DFT results

Zn2InAl3O8 (P1) by DFT-PBEsol → lattice constant a 3.148 Å, lattice constant b 5.498 Å, lattice constant c 8.676 Å
Ga (Cmce) by DFT-PBEsol → lattice constant a 4.527 Å, lattice constant b 7.579 Å, lattice constant c 4.451 Å, density 6.065 g/cm³, mean distance to the nearest neighbour 2.480 Å; vs experiment: a = 4.521, b = 7.662, c = 4.527 Å (293 K, on the paper's own axes), density 5.91 g/cm³ (face-centred orthorhombic, 293 K)
titanium monoselenide, film, in (001) orientation,, ≈9-Å-thick layer by DFT-PBE → lattice constant a 3.471 Å, lattice constant b 6.476 Å, mean distance to the nearest neighbour 2.538 Å, height between the outermost atoms 8.621 Å
GaAlP2 (P3m1) by DFT-PBEsol → lattice constant a 3.847 Å, lattice constant c 6.333 Å, density 3.246 g/cm³, mean distance to the nearest neighbour 2.359 Å, shortest distance from Al to its first shell of neighbours 2.358 Å, longest distance from Al to its first shell of neighbours 2.376 Å